Nd has a first ionization energy of 5.53 eV.

The first ionization energy of Cs is 3.89 eV.